Task: estimate the r2SCAN meta-GGA result for monoclinic Cu2HgIn2S5 in No. 8.
Answer: density 5.39 g/cm³, energy above competing phases 13 meV/atom, cohesive energy 3.32 eV/atom and states at Fermi level 0.00 per eV per atom

Task: estimate the rigid-ion Morse (force field) result for tetragonal ZrSiO4 in No. 141 (+4.5% (110) biaxial strain).
Answer: volume 11 Å³ per atom
In experiments on unstrained ZrSiO4 (I41/amd), the volume is 10.90 Å³/atom (diffraction).

Q: What does r2SCAN meta-GGA give for orthorhombic Y3IrPtAl2Sn2 in No. 38?
A: The resistivity times mean free path along worst axis is 35.0 ×10⁻¹⁶ Ω m².

Q: What does r2SCAN+U give for monoclinic SrCaMnGaO5 in No. 5?
A: The energy above hull is 1 meV/atom and the density is 4.80 g/cm³.

Task: estimate the r2SCAN meta-GGA result for tetragonal Rh2PdGe2 in No. 127.
Answer: colour CIELAB (L*) 71, colour CIELAB (a*) 4, colour CIELAB (b*) 4 and colour CIELAB (C*) 6

Task: estimate the r2SCAN+U result for MgNi2O4 in I41/amd.
Answer: energy of formation -1.6 eV per atom

Q: What does r2SCAN meta-GGA give for Cr3IrN in Pm-3m?
A: The states at the Fermi level is 0.59 per eV per atom.

Task: estimate the r2SCAN+rVV10 result for triclinic C20H18N2O6 in No. 2.
Answer: bulk modulus 14 GPa

Q: What does r2SCAN meta-GGA give for tetragonal LaHfIr2Al in No. 119?
A: The field gradient Vzz (La) is 9.82 ×10²¹ V/m², the field gradient's asymmetry (La) is 0.00, the quadrupole coupling size (La) is 48.9 MHz, the highest NQR line (La) is 10.5 MHz and the field gradient's asymmetry (Hf) is 0.00.

Task: estimate the r2SCAN+rVV10 result for monoclinic Ge2SeTe in No. 11 ([100], [010] shear strain component = +3.38%).
Answer: mean distance to the nearest neighbour 2.622 Å, shortest distance from Ge to its first shell of neighbours 2.547 Å and longest distance from Ge to its first shell of neighbours 3.455 Å

Task: estimate the PET-OMat-S (machine-learned potential) result for rhombohedral Na2HgMnCl6 in No. 146 (remark: without LO-TO splitting).
Answer: top optical phonon 228 cm⁻¹

Q: What does r2SCAN meta-GGA give for V4CP2N in P-3m1?
A: The energy of formation is -0.9 eV per atom.

Q: What does r2SCAN meta-GGA give for orthorhombic LuPtAl in No. 62?
A: The bulk modulus is 130 GPa.

Task: estimate the r2SCAN meta-GGA result for Cu3Si in Pmmn.
Answer: resistivity times mean free path along worst axis 11.1 ×10⁻¹⁶ Ω m²

Q: What does r2SCAN meta-GGA give for a dilute Fe impurity in orthorhombic ScPtZn in No. 63 (remark: it replaces Zn)?
A: The heat of solution at saturation is 0.65 eV, the change of volume is -0.2 Å³ per solute atom and the solute moment is 3.1 μB.

Task: estimate the r2SCAN meta-GGA result for tetragonal Zr2Pt2GaBi in No. 122.
Answer: vibrational free energy (50 K) 26 meV/atom, vibrational free energy (100 K) 22 meV/atom, vibrational free energy (200 K) 0.0 meV/atom, vibrational free energy (298 K) -33 meV/atom, vibrational free energy (600 K) -177 meV/atom and vibrational free energy (1000 K) -427 meV/atom

Task: estimate the r2SCAN+rVV10 result for monoclinic AgGeSiP3 in No. 8.
Answer: density of states within about 0.2 eV of the Fermi level 0.055 states/eV per atom

Q: What does r2SCAN meta-GGA give for TaW2Mo in Pmmm?
A: The nearest neighbours (Ta–Mo) is 2.76 Å and the nearest neighbours (W–W) is 2.76 Å.

Q: What does MACE-MPA-0 (machine-learned potential) give for MnFe3Co3Pt in Pmm2 (+0.8% biaxial strain in the (010) plane)?
A: The volume is 12 Å³ per atom.

Task: estimate the r2SCAN, corrected for spin-orbit coupling result for defect chalcopyrite HgGa2S4 in I-4.
Answer: calculated least direct gap 2.04 eV
As measured, HgGa2S4 (I-4) has a smallest direct gap of 2.84 eV (thiogallate, 300 K, optical).

Task: estimate the vdW-DF2 result for C15 GdFe2 in No. 227.
Answer: volume 18 Å³ per atom

Q: What does BLYP give for the (1 0 0) orthorhombic HfTi2C surface in No. 65 (9.2 Å slab)?
A: The density of states within about 0.2 eV of the Fermi level is 1.074 states/eV per atom.

Task: estimate the SevenNet-l3i5 (machine-learned potential) result for V2IrNi2Si4 in P3m1 (+2% uniaxial strain along [0001], other dimensions held).
Answer: energy relative to the unstrained cell 3.943 meV/atom and uniaxial stress, positive in tension 4.404 GPa

Task: estimate the HSE06 with spin–orbit coupling result for negative charge carriers (e⁻) in trigonal BaBiNbO6 in No. 163.
Answer: Seebeck coefficient at 300 K (doping 1e+18 per cm³) -534 μV/K, Seebeck coefficient at 300 K (doping 1e+19 per cm³) -338 μV/K, Seebeck coefficient at 300 K (doping 1e+20 per cm³) -154 μV/K and Seebeck coefficient at 300 K (doping 1e+21 per cm³) -25 μV/K